formula  symmetry  system  method  result  measured
orthorhombic Al₂FeO₄  Imma  -  r²SCAN+U  Al–O nearest-neighbor distance 1.78 Å; Fe–O nearest-neighbor distance 2.07 Å  -
MgPtSn2  Cmcm  -  r2SCAN  formation energy per atom -0.41 eV/atom  -
FePd8In2  Immm  -  r2SCAN  mean Bader atomic volume of iron 11.0 Å3; mean Bader atomic volume of palladium 17.1 Å3; mean Bader atomic volume of indium 16.1 Å3  -
Ca4Ti3O10  Pbca  -  r2SCAN  ρ_calc 3.88 g/cm^3; ΔE vs. competing phases 8 meV atom⁻¹; cohesive energy (E_coh) 6.40 eV/atom  -
rock-salt ThN  -  -  r2SCAN  cell volume per atom 17.3 Å³ per atom  volume 17.07 Å³/atom (diffraction)
monoclinic Cr₂MnSe₃S  Cm  -  r2SCAN  C46 -9.2 GPa  -
orthorhombic SnSr₂Ge  Amm2  119Sn Mössbauer spectrum  r2SCAN  isomer shift (IS) at the Sn site relative to CaSnO₃ or SnO₂ 1.94 mm/s; quadrupole splitting ΔEQ of Sn 1.81 mm/s; tin electric field gradient (Vzz) -20.5 ×10²¹ V/m²; (Vxx − Vyy)/Vzz at the Sn site 0.63  -
trigonal Zr₆C₂N  P-31m  -  r2SCAN  ρ_calc 6.33 g/cm^3  -